DFT-r2SCAN gives BaNp2F11 (space group Ibam) an unsigned on-site spin magnetic moment (Np, w/ SOC) of 2.02 μB and a total spin magnetization with SOC of 0.00 μB per formula unit.
SCAN gives Sr4Zr3O10 (space group I4/mmm) (ε_[100] = +2%, uniaxial) an electron effective mass of 0.54 m_0.
DFT-r2SCAN predicts that Ag2SnGeS4 (space group Pmn21) (remark: signs depend on the cell's orientation) has a piezoelectric tensor component e15 of -0.12 C m⁻², a piezoelectric tensor component e24 of 0.21 C m⁻², a piezoelectric tensor component e31 of 0.00 C m⁻², a piezoelectric tensor component e32 of 0.13 C m⁻² and a piezoelectric tensor component e33 of -0.44 C m⁻².
r²SCAN+rVV10 predicts that PrTbYb2S6 (space group P21/m) has a Pr 5d projected DOS at the Fermi level (states/eV per Pr atom) of 0.030, a Tb 5d projected DOS at the Fermi level (states/eV per Tb atom) of 0.025, an Yb 5d projected DOS at the Fermi level (states/eV per Yb atom) of 0.026, an Yb 4f projected DOS at the Fermi level (states/eV per Yb atom) of 1.81 and a S 3p projected DOS at the Fermi level (states/eV per S atom) of 0.18.
r²SCAN+rVV10 predicts that CaIrF6 (space group C2/m) has a V_zz(Ca) of 3.46 ×10²¹ V/m², a Ca-site field-gradient asymmetry parameter of 0.92, a magnitude of the Ca quadrupole coupling constant of 3.41 MHz and a highest Ca NQR frequency of 0.664 MHz.
r²SCAN+SOC gives Bi2TeSeI2 (space group Pm) a bandgap (r2SCAN, SOC included) of 0.62 eV.
DFT-r2SCAN gives FeIr2Pt (space group I-4m2) a magnetic moment at the Fe site of 3.34 μB and a magnetic moment at the Pt site of 0.16 μB.
Experiment gives Rh (Fm-3m) a volume of 13.75 Å³/atom (diffraction). r²SCAN+rVV10 gives face-centered cubic metallic rhodium a V/N of 13.6 A^3/atom.
In the lab, Nb3Sn (Pm-3n) shows a bulk modulus of 165 GPa (A15, 35 K, adiabatic). RPBE gives A15 niobium stannide a B_0 of 156 GPa.
r²SCAN+rVV10 predicts that vacancy-ordered double perovskite caesium hexachloroplatinate has a per-axis rms displacement of Cs atoms from equilibrium at 298 K of 0.147 Å, a per-axis rms displacement of Pt atoms from equilibrium at 298 K of 0.118 Å and a per-axis rms displacement of Cl atoms from equilibrium at 298 K of 0.146 Å.
r²SCAN with HSE06 band edges gives a missing phosphorus atom (VP) in Hg2Ge2AsP3 (space group C2) (Wyckoff 4c, x = 0.25, y = 0.24, z = 0.28) (remark: further charges may be stable) a number of singly occupied orbitals in the 0 charge state of 1 and a number of singly occupied orbitals in the -1 charge state of 0.00.
r²SCAN+rVV10 predicts that tetragonal Bi2O2Se(112) covered by hexagonal BN(0001) has an ideal work of separation (W_sep) of 0.335 J/m², a closest atomic contact across the interface of 3.12 Å and an interface dipole barrier of -0.227 eV.